First-principles data

When kyawthuite (bismuth antimonate) is calculated with r²SCAN, the volume per atom is 13.1 Å³/atom. In experiments on it, the volume is 12.86 Å³/atom (293 K, diffraction).

We ran r²SCAN on Cr2Ge [P-3m1] and found that its volume per atom is 15.2 Å³/atom.

When Ga5As4Sb [R3m] is calculated with GGA-PBEsol, the volume per atom is 23.8 Å³/atom.

We ran r²SCAN on YMg2Cr3S8 [R-3m] and found that its volume per atom is 20.2 Å³/atom.

When Zr2Au2C [R-3m] is calculated with MACE-MPA-0 (machine-learned potential), the volume per atom is 17.7 Å³/atom.

We ran LAK on WC-type ruthenium monoboride (under biaxial strain of +1.2% in the (11-20) plane) and found that its volume per atom is 10.5 Å³/atom.

We ran BEEF-vdW on lithium arsenide (Li3As) [P6_3/mmc] and found that its volume per atom is 15.9 Å³/atom. In the lab, it shows a volume of 16.27 Å³/atom (diffraction).

We ran r²SCAN+U+rVV10 on CrOF [Pmmn] and found that its volume per atom is 10.7 Å³/atom.